DFT results

According to r2SCAN, the Zr$_8$C$_5$N$_3$ (0001) surface in R$\bar{3}$m (outermost layer half a plane of Zr, subsurface 4 C and, on the other side, outermost layer half a plane of Zr, subsurface CN$_3$) has a γ$_{avg}$ of 3.59 J m-2 and an average of the principal surface stresses (mean of both faces, tension positive) of -0.2 N/m. According to PET-OMat-S+D3(BJ) (machine-learned potential), CClN in Pmmn (under 4.5 GPa pressure) (remark: without LO-TO splitting) has an ω$_{max}$(Γ) of 2260 1/cm. Experimentally, CClN (Pmmn) at ambient pressure has a highest zone-centre phonon of 2210 cm⁻¹ (polycrystal, 78 K, Raman). At the r2SCAN level, MoCrB$_2$ in Amm2 shows a ΔH$_f$ of -0.44 eV/atom. At the r2SCAN level, Mg$_2$Ni$_2$Sn in C2/c shows a Ni NQCC (absolute value) of 6.07 MHz, a highest nuclear quadrupole resonance frequency of nickel of 3.46 MHz, an electric field gradient V$_{zz}$ at Sn of -14.6 ×10²¹ V/m² and an EFG asymmetry (Sn) of 0.16. At the r2SCAN level, BiScO3 in R3m shows a nearest-neighbour bond length d(Sc–O) of 2.03 Å and a nearest-neighbour bond length d(Bi–O) of 2.15 Å. At the r2SCAN level, the Ca$_3$Pd$_2$P$_4$ (010) surface in C2/m (outermost layer Ca$_3$Pd$_2$P$_4$, subsurface Ca$_3$Pd$_2$P$_4$) shows a WF of 3.33 eV. According to r2SCAN+SOC, a neutral interstitial B atom in La$_3$W$_2$N$_6$ in I4/mmm (simulation box of 33 atoms) has a DOS within ~0.4 eV of E$_F$ of 0.252 states/eV per atom. At the r2SCAN level, a random alloy of Pd0.492Al0.508 in Fm-3m shows a ΔH$_f$ of -0.65 eV/atom. According to optB88-vdW, a neutral Nb-on-Hf antisite (site 1 of 3) in Hf3NbC2Si2 in P3m1 (32-atom cell, from the pure elements) (remark: doubtful: it includes the strain energy of another functional's geometry) has an E$_{form}$ of 0.55 eV. According to SCAN, Ga5Al3TeSe7 in P3m1 (-1.5% biaxial strain in the (0001) plane) has a theoretical smallest direct gap of 0.864 eV. According to r2SCAN, Cs2SnF6 in P-3m1 has an elastic stiffness C11 of 45.6 GPa, an elastic stiffness C12 of 19.9 GPa, an elastic stiffness C13 of 16.5 GPa, an elastic stiffness C33 of 32.4 GPa, an elastic stiffness C44 of 13.3 GPa and an elastic stiffness C14 of -3.3 GPa. According to r2SCAN, a dilute P impurity in SrMg$_4$Sn$_2$ in P4$_2$/mnm (remark: it replaces Sn; with a chemical potential of -0.78 eV for the replaced atom) has a ΔH$_{sol}$ (elemental solute reference) of -1.33 eV. According to r2SCAN+rVV10, C$_{12}$H$_{14}$Br$_2$N$_2$O$_4$Zn in P$\bar{1}$ has a m$_e$* at 5° from [1$\bar{1}$0] of 13 m_e and a m$_e$* at 12° from [110] of 34 m_e. According to HSE06, Hf substituting for Zr in CrZrCN in R3m (25% Hf) (remark: not the ground state) has a total spin moment per cell of 11.71 μB and a maximum local spin moment of 2.704 μB. At the LAK level, layered perovskite Sr$_2$RuO$_4$ in I4/mmm shows a mean atomic volume of 14.2 Å3/atom. In the lab, it shows a volume of 13.63 Å³/atom (295 K, diffraction). At the r2SCAN with spin–orbit coupling level, TaFeRuPt in Pmmm shows a μ₀M_spin of 0.54 T. According to r2SCAN+rVV10 shifted to the HSE06 gap, monoclinic rubidium potassium silver arsenide (RbK3Ag2As2) in Pm has a theoretical onset–gap separation (E$_{onset}$ − E$_{gap}$) of 0.37 eV, a threshold energy for direct absorption of 10 per micrometer of 2.39 eV, a direct-transition absorption coefficient α(589 nm) of 0.45 per μm and an ideal solar cell efficiency for a 0.5 μm thick absorber with direct absorption only of 17.5 %. At the r2SCAN with HSE06 band edges level, an O monovacancy in KC$_3$O$_4$N$_3$ in C2/m (8j, frac. coords. 0.05 0.16 0.81, atomic μ fixed by the host's decomposition phases) (remark: Its formation energy is below zero at every Fermi level, so either the crystal takes up this defect in bulk, or a competing phase that would limit it isn't listed) shows a formation energy for E$_F$ in the middle of the band gap of -0.72 eV. According to r2SCAN, α-quartz-type BAsO$_4$ has a DOS effective mass m$_d$* of the conduction band of 0.62 m_e, an effective density of states in the conduction band at room temperature of 1.2e+19 per cm³, a gap to the next-higher conduction band of 0.88 eV, a m$_h$ of 6.1 m_e, a m$_h$* (DOS) of 14 m_e and a VB effective density of states at room temperature of 1.3e+21 per cm³. At the r2SCAN+rVV10 with HSE06 band edges level, the AuIn$_2$(111)/1L α-In$_2$Se$_3$ (octahedral In down) contact (remark: this method failed a lab check: a barrier's change between two contacts, against spectra) shows a φ$_{Bn}$ of -0.518 eV and a φ$_{Bp}$ of 2.055 eV. According to r2SCAN+rVV10, Ga$_3$BiSeTe$_5$ in Cm (remark: without LO-TO splitting) has an ω$_{max}$(Γ) of 239 1/cm. According to r2SCAN, ZrNi$_4$In in F$\bar{4}$3m has a bulk elastic modulus of 180 GPa. According to r2SCAN, Ca$_2$NbO$_4$ in Pbam has a largest local moment of 0.41 μB, a μ_0M_s of 0.00 T and a magnetic energy difference ΔE = E$_{other}$ − E$_{FM}$ (lowest-energy other order) of -30 meV per magnetic atom. According to HSE06, a N atom occupying an O lattice site in tetragonal perovskite SrSnO$_3$ (Wyckoff position 4a (0, 0, 0.25)) (remark: further charges may be stable) has a triple donor level (3+/2+) above E$_v$ of 0.87 eV, a triple donor level (3+/2+) below E$_c$ of 2.61 eV, a transition level (2+/0) above E$_v$ of 1.32 eV, a transition level (2+/0) below E$_c$ of 2.16 eV, an acceptor level (0/-) above E$_v$ of 2.24 eV and an acceptor level (0/-) below E$_c$ of 1.24 eV.